| compound | symmetry | functional | remark | result | experiment |
|---|---|---|---|---|---|
| LaPbBi₂ | No. 123 | PET-OMat-S (machine-learned potential) | - | modulus of rigidity (Hill average) 16.76 GPa; polycrystalline Young's modulus (Hill) 45.20 GPa; elastic modulus C11 59.25 GPa; elastic modulus C12 44.26 GPa; elastic modulus C13 42.25 GPa; elastic modulus C33 71.99 GPa | - |
| LiZrRhPb | No. 216 | PBEsol | - | modulus of rigidity (Hill average) 58.87 GPa; polycrystalline Young's modulus (Hill) 153.0 GPa; elastic modulus C11 178.8 GPa; elastic modulus C12 101.2 GPa; elastic modulus C44 77.87 GPa | - |
| Pt₆CuSb | No. 225 | PBEsol | - | modulus of rigidity (Hill average) 63.76 GPa; polycrystalline Young's modulus (Hill) 175.7 GPa; elastic modulus C11 302.2 GPa; elastic modulus C12 207.5 GPa; elastic modulus C44 77.79 GPa; Poisson's ratio (Voigt–Reuss–Hill average) 0.378 | - |
| KLiTlSb | R3m | PET-OMAD-S (machine-learned potential) | - | modulus of rigidity (Hill average) 10.33 GPa; polycrystalline Young's modulus (Hill) 26.19 GPa; elastic modulus C11 40.49 GPa; elastic modulus C12 14.36 GPa; elastic modulus C13 9.20 GPa; elastic modulus C33 27.25 GPa | - |
| chalcopyrite silver gallium selenide | - | PBEsol | - | modulus of rigidity (Hill average) 18.18 GPa; polycrystalline Young's modulus (Hill) 49.68 GPa; elastic modulus C11 80.15 GPa; elastic modulus C12 55.30 GPa; elastic modulus C13 53.74 GPa; elastic modulus C33 72.69 GPa | C11 = 80.1 GPa (inelastic neutron scattering), C12 = 51.6 GPa (inelastic neutron scattering), C13 = 52.6 GPa (inelastic neutron scattering), C33 = 70.7 GPa (inelastic neutron scattering) |
| Au₂Ag₈Zn | No. 12 | PET-MAD-S 1.6 (machine-learned potential) | - | modulus of rigidity (Hill average) 27.34 GPa; polycrystalline Young's modulus (Hill) 74.59 GPa; Poisson's ratio (Voigt–Reuss–Hill average) 0.364; longitudinal sound velocity vl (polycrystalline) 3.316 km/s; transverse sound velocity vt of the polycrystalline aggregate 1.534 km/s; Debye temperature derived from elastic moduli 199.4 K | - |
| Sc2MoO6 | I-42m | PET-OMAD-S (machine-learned potential) | - | modulus of rigidity (Hill average) 54.03 GPa; polycrystalline Young's modulus (Hill) 145.0 GPa; elastic modulus C11 191.7 GPa; elastic modulus C12 148.5 GPa; elastic modulus C13 109.8 GPa; elastic modulus C33 254.8 GPa | - |
| ScTiAg2 | Pmma | SevenNet-l3i5 (machine-learned potential) | doubtful: it relaxed to a cell whose proportions differ from the given one's by over 8% | modulus of rigidity (Hill average) 25.02 GPa; polycrystalline Young's modulus (Hill) 69.35 GPa; Poisson's ratio (Voigt–Reuss–Hill average) 0.386; longitudinal sound velocity vl (polycrystalline) 4.467 km/s; transverse sound velocity vt of the polycrystalline aggregate 1.925 km/s; Debye temperature derived from elastic moduli 242.8 K | - |